Simulation summary

Task: estimate the r2SCAN result for MgAl2SiN4 [Pc, No. 7].
Answer: bulk modulus 199 GPa

Q: What does r2SCAN give for CaPt2AlSi [I-4m2]?
A: The colour CIELAB (L*) is 87, the colour CIELAB (a*) is -1, the colour CIELAB (b*) is 12 and the colour CIELAB (C*) is 12.

Q: What does Meep, on r2SCAN give for BaPtSi [P213, No. 198]?
A: The wire-grid extinction ratio at 365 nm is 21.1 dB and the wire-grid transmittance at 365 nm is 64 %.

Task: estimate the r2SCAN+rVV10 result for Fm-3m Pd(111) on Fm-3m LaTe(100).
Answer: work of separation 2.85 J/m², shortest distance across 2.65 Å and contact potential 2.56 eV

Task: estimate the r2SCAN result for NdGa2 [P6/mmm, No. 191].
Answer: formation energy -0.81 eV/atom
Measurements on NdGa2 (P6/mmm) find a formation enthalpy of -216.3 kJ/mol, or -0.7473 eV/atom (high-temperature direct synthesis calorimetry).

Task: estimate the r2SCAN result for ErCuSn [P63/mmc].
Answer: plasma frequency 3.34 eV, rms Fermi velocity 5.72 ×10⁵ m/s, resistivity times mean free path 26.9 ×10⁻¹⁶ Ω m², lowest plasma frequency 2.35 eV, highest plasma frequency 3.74 eV and resistivity times mean free path along best axis 23.0 ×10⁻¹⁶ Ω m²

Task: estimate the r2SCAN result for TmAsS [Pnma, No. 62] (remark: may be too low, without LO-TO splitting).
Answer: highest phonon frequency 310 cm-1

Task: estimate the r2SCAN+rVV10 result for FeIn2TeSe3 [P1] (at 300 K).
Answer: lattice thermal conductivity 3.2 W/(m K), isotopically pure lattice thermal conductivity 3.2 W/(m K), lattice thermal conductivity in 100 nm grains 1.9 W/(m K), lattice thermal diffusivity 2.3 mm²/s, isochoric heat capacity 1.39 MJ/(m³ K) and heat capacity weighted anharmonic linewidth percent of frequency 1.2

Task: estimate the rev-vdW-DF2 result for ordered SnS1.5Se0.5 [C2/m, No. 12] (remark: doubtful: it relaxed to a cell whose proportions differ from the given one's by over 8%).
Answer: energy relative to the Cm order -2.825 meV/atom

Task: estimate the r2SCAN+rVV10 result for a-Se51As40In9 (remark: a learned potential made the glass).
Answer: harmonic heat capacity (100 K) 0.218 J/(g K), harmonic heat capacity (150 K) 0.259 J/(g K), harmonic heat capacity (200 K) 0.279 J/(g K), harmonic heat capacity (250 K) 0.289 J/(g K), harmonic heat capacity (300 K) 0.295 J/(g K) and harmonic heat capacity (400 K) 0.301 J/(g K)

Q: What does HSE06 give for Cs2CdPH [P21/m, No. 11]?
A: The computed least direct gap is 2.36 eV and the computed band gap with spin-orbit coupling is 2.32 eV.

Q: What does r2SCAN give for Mn3Al2B2 [Cmmm, No. 65]?
A: The shear modulus is 99 GPa and the Young's modulus is 232 GPa.

Task: estimate the r2SCAN result for Mo3Mn [Pm-3n, No. 223].
Answer: plasma frequency 2.46 eV, rms Fermi velocity 1.97 ×10⁵ m/s and resistivity times mean free path 18.4 ×10⁻¹⁶ Ω m²

Task: estimate the r2SCAN+U (on a learned potential's structures, which DFT didn't relax again where its forces were small, with any size correction from that potential's own relaxations) result for cubic BaFeO3 [Pm-3m, No. 221] (ion: H, by: interstitial, directions: 3).
Answer: migration barrier for interstitial H in all three directions 0.29 eV

Q: What does r2SCAN give for CaSnF6 [R-3, No. 148]?
A: The mean Bader charge (Ca) is 1.73 e, the mean Bader charge (Sn) is 2.87 e and the mean Bader charge (F) is -0.77 e.

Q: What does PBEsol give for ordered Ga0.5Al0.5P0.5As0.5 [Pmm2, No. 25]?
A: The lattice constant a is 3.932 Å, the lattice constant b is 3.934 Å, the lattice constant c is 5.556 Å, the density is 3.914 g/cm³, the mean distance to the nearest neighbour is 2.393 Å and the shortest distance from Ga to its first shell of neighbours is 2.380 Å.

Q: What does r2SCAN give for HfNb3Co8 [R3m, No. 160]?
A: The bulk modulus is 201 GPa.

Q: What does r2SCAN give for Cs3MgH5 [I4/mcm]?
A: The mean phonon frequency (Cs) is 49 cm-1, the mean phonon frequency (Mg) is 208 cm-1 and the mean phonon frequency (H) is 694 cm-1.

Task: estimate the r2SCAN with HSE06 band edges result for K vacancy in alpha-KHF2 [I4/mcm] (in the growth that favours it most) (remark: further charges may be stable).
Answer: formation energy with Fermi level at valence band top (charge 0) 0.73 eV and formation energy with Fermi level at valence band top (charge -1) 3.77 eV

Q: What does r2SCAN give for Ca3AgGa3Si2 [P-62m, No. 189]?
A: The absorption of a small sphere in water (400 to 700 nm) is 14 μm²/μm³ and the absorption of a small sphere in water (700 to 1350 nm) is 3.9 μm²/μm³.

Q: What does PET-OMat-S (machine-learned potential) give for ordered Mg0.25Hg0.5Zn0.25Te [P-4m2, No. 115]?
A: The lowest optical phonon at the zone centre (negative if imaginary) is 23.79 cm⁻¹.

Task: estimate the r2SCAN+rVV10 result for RbCePo2 [P63/mmc] (remark: Two compounds that might be among its lowest competing phases, Ce5Po3 (structure by analogy, space group Pnma, with 32 atoms in its primitive cell) and Ce10Po19 (structure by analogy, space group P4_2/n, with 58 atoms in its primitive cell), went uncalculated, so the energy above the hull may be too low).
Answer: energy above hull 0.0 meV/atom

Q: What does rVV10 give for AuSnBi [I4mm, No. 107]?
A: The density of states within about 0.2 eV of the Fermi level is 0.391 states/eV per atom and the mean Fermi velocity is 8.741 10⁵ m/s.

Q: What does r2SCAN give for TiSnO4 [I41md, No. 109]?
A: The strongest infrared line is 335 cm-1, the strongest infrared line's intensity is 2493 km/mol, the total infrared intensity is 9288 km/mol and the highest polar longitudinal frequency is 771 cm-1.